Task: estimate the HSE06+SOC result for electrons in AgCuO2 [C2/m].
Answer: Seebeck coefficient α for a doping density of 1e+18/cm³ at 900 K -141 uV/K, Seebeck coefficient α for a doping density of 1e+19/cm³ at 900 K -424 uV/K, Seebeck coefficient α for a doping density of 1e+20/cm³ at 900 K -380 uV/K and Seebeck coefficient α for a doping density of 1e+21/cm³ at 900 K -188 uV/K

Q: What does DFT-r2SCAN give for Ba2ScMoO6 [Fm-3m]?
A: The N(E) within ~0.2 eV of EF is 0.313 states/eV per atom.

Q: What does DFT-r2SCAN give for WRb3O3F3 [R3]?
A: The softest optical mode frequency at q = 0 (negative if unstable) is 53.65 1/cm, the average ε∞ is 2.410, the orientationally averaged refractive index in the long-wavelength limit is 1.552 and the extraordinary minus ordinary refractive index is -0.058.

Task: estimate the r2SCAN+rVV10 result for V2AgS4 [P3m1].
Answer: magnetization M 0.00 μ_B/atom

Q: What does r2SCAN+SOC give for electrons in Pb5Zr3Ti2O15 [Cmm2]?
A: The Seebeck coefficient α for a doping density of 1e+18/cm³ at 900 K is -697 uV/K, the Seebeck coefficient α for a doping density of 1e+19/cm³ at 900 K is -499 uV/K, the Seebeck coefficient α for a doping density of 1e+20/cm³ at 900 K is -302 uV/K and the Seebeck coefficient α for a doping density of 1e+21/cm³ at 900 K is -112 uV/K.

Q: What does DFT-r2SCAN give for amorphous Ge9Se91 (remark: a learned potential made the glass)?
A: The static relative permittivity is 8.376.

Q: What does MACE-MPA-0 (machine-learned potential) give for CoFeTa2Zr2 [P4212] (1/1 superlattice)?
A: The volume per atom is 16.9 A^3/atom.

Q: What does DFT-r2SCAN give for Ga5Co10Mn4Cr [R-3m]?
A: The magnetization M is 0.00 μ_B/atom.

Task: estimate the r2SCAN with HSE06 band edges result for MgP2 [P43212].
Answer: p-type Fermi-level pinning energy relative to the valence band maximum 0.05 eV and n-type doping limit below the CBM -0.24 eV

Q: What does r2SCAN+rVV10 give for Ra4TeSe3 [Pmmm]?
A: The hole eff. mass (b direction) is 0.36 m0, the hole eff. mass (a direction) is 2.0 m0 and the hole effective mass along the c axis is 2.8 m0.

Task: estimate the HSE06+SOC result for Y4TiO4Se4 [C2/m].
Answer: intrinsic S at 600 K -115 uV/K and intrinsic S at 900 K -185 uV/K

Task: estimate the r2SCAN+SOC result for FeSr2SbO6 [P-1].
Answer: magnetic anisotropy energy (MAE) 0.012 meV per magnetic atom

Experimentally, GaY3S6 (Cmc21) has a band gap of 2.88 eV (powder, optical absorption edge).
Q: What does DFT-HSE06 give for GaY3S6 [Cmc21]?
A: The calculated Eg (direct) is 3.11 eV and the bandgap calculated with spin–orbit coupling (SOC) is 3.09 eV.

Task: estimate the DFT-r2SCAN result for Cs2Li3GaO4 [Ibam] (at 300 K).
Answer: median mean free path of heat carriers 6.5 nm, median group velocity vg of the heat carriers 2.3 km/s and τ_median of heat-conducting phonons 2.5 ps

Q: What does r2SCAN+rVV10 give for Ra5SrSe6 [C2/m]?
A: The E_hull is 18 meV/atom, the crystal binding energy relative to isolated atoms is 4.47 eV per atom, the volumetric mass density is 6.18 g/cm3 and the E_form (SOC) is -2.256 eV per atom.

Q: What does r2SCAN+rVV10 give for the (110) C8H6Br2CdN4 surface [Cmcm] (top layer 2 Br (out of CNBr2), then Cd and, on the other side, top layer H, then CN (out of CNBr2) and 2 N)?
A: The mean surface energy γ is 0.32 J m-2, the filled surface-state position with respect to the VB maximum is 0.38 eV and the directionally averaged mean tensile surface stress f is 0.1 N/m.

Q: What does DFT-r2SCAN give for CaNiCuSi2 [I-4m2]?
A: The zz component of the Si electric-field-gradient tensor in its principal axis system is 1.83 ×10²¹ V/m² and the Si quadrupolar asymmetry parameter ηQ is 0.53.

Task: estimate the r2SCAN with HSE06 band edges result for interstitial O in Bi2TeO6 [P21/c].
Answer: unpaired electron number in the q = +2 state 0.00, unpaired electron number in the q = +1 state 1, unpaired electron number in the q = 0 state 0.00 and unpaired electron number in the q = -2 state 0.00

Task: estimate the DFT-r2SCAN result for Nb2Li2SeS3 [P3m1].
Answer: zz component of the Se electric-field-gradient tensor in its principal axis system -2.37 ×10²¹ V/m² and Se quadrupolar asymmetry parameter ηQ 0.00

Task: estimate the r2SCAN+rVV10 with HSE06 band edges result for the orthorhombic calcium manganite (100)/monoclinic Lu2WO6(001) interface.
Answer: valence band discontinuity ΔEv (positive if higher in CaMnO3) -0.49 eV and conduction band discontinuity ΔEc (positive if higher in CaMnO3) -3.32 eV

Q: What does r2SCAN+rVV10 give for UAuRbSe3 [Cmcm]?
A: The E_hull is 0.0 meV/atom, the crystal binding energy relative to isolated atoms is 4.36 eV per atom and the volumetric mass density is 7.48 g/cm3.

Task: estimate the DFT-PBEsol result for the (100) Ni2MgP2 surface [I4/mmm] (film 5.7 angstroms in thickness).
Answer: surface energy γ 1.22 J m-2

Q: What does optB86b-vdW give for CsFrAt2 [P4/mmm]?
A: The softest optical mode frequency at q = 0 (negative if unstable) is 30.39 1/cm.

Q: What does r2SCAN+rVV10 give for CuAu-ordered GaInSb2?
A: The shear modulus is 27.2 GPa, the Young's modulus E is 69.1 GPa, the negative ratio of transverse to axial strain is 0.27, the volumetric mass density is 5.64 g/cm3, the bulk modulus of elasticity is 50.0 GPa and the AU is 0.47.